First-principles data

compound & symmetry & system & theory & remark & result & experimental value \\
\hline
P1 Se1 Th1 & P4/nmm & - & DFT-r2SCAN & - & average Bader charge of Th 2.10 e; average Bader charge of P -0.91 e; average Bader charge of Se -1.19 e & - \\
Al$_{2}$O$_{3}$ (aluminum oxide) & R3m & +3% biaxial strain in the (0001) plane & DFT-r2SCAN & - & minimum optical phonon frequency ω$_{min}$ at the Γ point (imaginary modes negative) 222.6 cm⁻¹; κ$_{l}$,avg (300 K) 13.79 W/m-K; κ$_{lat}$ ⊥ c at 300 K 13.03 W/m-K; phonon thermal conductivity along the c-axis at 300 K 15.32 W/m-K; average κ$_{L}$ at 300 K (isotopically pure) 13.80 W/m-K & unstrained Al2O3 (corundum, R-3c): thermal conductivity 0.3 W/(cm K) (in the basal plane, 298 K); unstrained Al2O3 (phase not stated): thermal conductivity 40 W/(m K) (single crystal, 300 K); unstrained Al2O3 (α (sapphire), R-3c): thermal conductivity 35 W/(m K) (single crystal, along c) \\
In1 La1 S3 & Pnma & indium-on-sulfur antisite defect, site 4c at 0.35 0.25 0.51 & DFT-HSE06 & further charges may be stable & (3+/2+) charge transition level above the VBM 1.12 eV; (3+/2+) charge transition level below the CBM 0.67 eV; (2+/0) charge transition level above the VBM 1.48 eV; (2+/0) charge transition level below the CBM 0.31 eV; (0/1-) charge transition level above the VBM 1.50 eV; (0/1-) charge transition level below the CBM 0.29 eV & - \\
PdS$_{2}$/HfSe$_{2}$ van der Waals heterostructure & - & - & r2SCAN+rVV10 with HSE06 band edges & - & conduction-band edge of the top layer above that of the bottom layer 0.741 eV & - \\
BaSrCu2Se2F2 & P4mm & V on Cu's site, in the growth that favours it most & r2SCAN with HSE06 band edges & - & formation energy with the Fermi level at midgap 2.99 eV & - \\
CuSe$_{2}$O$_{5}$ (copper diselenite) & P2$_{1}$/c & - & DFT-r2SCAN & - & electron density-of-states effective mass 19 m₀; effective density of states at the conduction band edge at 300 K 2.1e+21 cm⁻³; energy offset of the next same-spin conduction band 0.00 eV; m$_{h}$* 7.5 m₀; valence-band density-of-states effective mass 7.8 m₀; valence band effective density of states N$_{v}$ at 300 K 5.5e+20 cm⁻³ & - \\
C1 Hf6 & P-31m & - & DFT-r2SCAN & - & lightness in the CIE L*a*b* color space 78; CIELAB a* -2; CIELAB b* 0.00; chroma in the CIE L*a*b* colour space 2 & - \\
InSb & Cmcm & - & DFT-HSE06 & - & calculated energy band gap 0.00 eV & InSb (zinc blende, F-43m): band gap 0.24 eV \\